Task: estimate the DFT (r2SCAN) result for Li2Ta4O11 [R-3c].
Answer: theoretical band gap 4.0 eV

Task: estimate the DD-RSH-CAM result for Mg₂LaTaO₆ [R3̄].
Answer: theoretical band gap 7.1 eV

Q: What does rev-vdW-DF2 give for B₂Br₃I₃ [P6̄] (pressurized to 3 GPa)?
A: The theoretical band gap is 2.1 eV.

Task: estimate the HSE06+D3 result for SrAg₂GeS₄ [I4̄2m].
Answer: theoretical band gap 1.4 eV
Experimentally, it has a band gap of 1.73 eV (tetragonal Ag2BaGeS4 type, powder, diffuse reflectance).

Q: What does evGW0@r2SCAN give for SrO₂ [C2/c]?
A: The theoretical band gap is 6.5 eV.

Task: estimate the hybrid DFT (HSE06) result for GaAl2(PO4)3 [C2].
Answer: theoretical band gap 7.2 eV

Q: What does HSEsol give for Mg₆ZnO₇ [I4/mmm]?
A: The theoretical band gap is 4.7 eV.

Task: estimate the hybrid DFT (HSE06) result for S₂BrCl [P1].
Answer: theoretical band gap 3.0 eV